First-principles data

With r2SCAN+U, we obtain for MgIn2VO6 (#1) an effective mass of electrons of 2.40 m_0. Calculations on YGeS (P4/nmm) with HISS yield a bulk modulus B of 89 GPa. With r2SCAN+rVV10, we obtain for Y6PTe3S2 (#12) an absorptive part of the interband relative permittivity at 3 eV of 4.5 and an absorptive part of the interband relative permittivity at 5 eV of 8.3. With r2SCAN, we obtain for Sc2Au3In (#164) an absorptive part of the interband relative permittivity at 3 eV of 11 and an absorptive part of the interband relative permittivity at 5 eV of 9.6. When CrB2 (P6/mmm) is measured, the bulk modulus is 230 GPa (powder, high-pressure X-ray diffraction). With r2SCAN, we obtain for AlB2-type CrB2 (#191) a bulk modulus B of 228 GPa. Calculations on BaGe2As2 (#105) with r2SCAN+rVV10 and r2SCAN yield a Fröhlich α (electrons) of 0.464, an electron polaron binding energy E_p of 7.9 meV, an electron-polaron mass m_pol of 0.31 m_0, an α_h of 0.443, a h⁺ polaron binding energy of 7.5 meV and a polaron effective mass m_p* (holes) of 0.29 m_0. Calculations on K2Cu2NiF6 (C2/m) with r2SCAN+U yield a DOS effective mass m_d* of the conduction band of 0.73 m_0, an effective DOS N_c (T = 300 K) of 1.6e+19 per cm³, an energy difference from the first conduction band to the next with the same spin of 0.71 eV, an effective hole mass of 40 m_0, a m*_DOS,h of 19 m_0 and an effective density of states in the valence band at 300 K of 2.1e+21 per cm³. With HSE06, we obtain for CsTb2Ag3Te5 (#63) (remark: 4f levels left out) a calculated smallest valence-to-conduction band separation at the same k-point of 1.74 eV, a calculated E_g^SOC of 1.42 eV and a calculated spin-orbit-corrected direct band-gap energy of 1.55 eV. With r2SCAN, we obtain for MgTiNiIr (F-43m) a real part of the relative permittivity at 633 nm of 2.8 and an Im(ε) at 633 nm of 18. With r2SCAN, we obtain for La6PtO12 (R-3) a magnetic moment at the Pt site of 0.62 Bohr magnetons. Calculations on the (0001) surface plane of La5Si3O13 (#176) (La-terminated, with 3 O beneath, from the bulk band edges) with HSE06 yield a surface EA of 1.74 eV. With r2SCAN+rVV10 with HSE06 band edges, we obtain for a Sr-for-Ag substitution in AgAlSiSe4 (#82) a number of unpaired electrons in the +1 charge state of 0.00, a number of unpaired electrons in the 0 charge state of 1 and a number of unpaired electrons in the -1 charge state of 0.00. With r2SCAN+rVV10, we obtain for C5H10 (#14) a single-crystal elastic constant C11 of 16.4 GPa, a single-crystal elastic constant C12 of 8.2 GPa, a single-crystal elastic constant C13 of 4.8 GPa, a single-crystal elastic constant C22 of 17.0 GPa, a single-crystal elastic constant C23 of 3.8 GPa and a single-crystal elastic constant C33 of 21.7 GPa. With r2SCAN, we obtain for Ba3Yb4O9 (#146) a hull distance of 0.0 meV atom⁻¹, an atomization energy per atom of 5.71 eV atom⁻¹, a calculated density of 7.94 g/cm³ and a formation energy with SOC of -3.260 eV atom⁻¹. Calculations on MnFe2Zn (P4/mmm) with PBEsol yield a calculated density of 8.714 g/cm³, a mean nearest-neighbour distance of 2.430 Å, a cell length a of 3.969 Å, a cell parameter along the c axis of 5.613 Å and an average distance from the Zn site to its 8 nearest neighbors of 2.431 Å. Calculations on Zn3CoFe8O16 (P-4m2) with r2SCAN+U yield a shear modulus μ of 74.7 GPa, a modulus of elasticity in tension of 197 GPa, a Poisson's ratio (μ) of 0.32, a calculated density of 5.27 g/cm³, an incompressibility K of 184 GPa and a universal elastic anisotropy (A_U) of 0.44.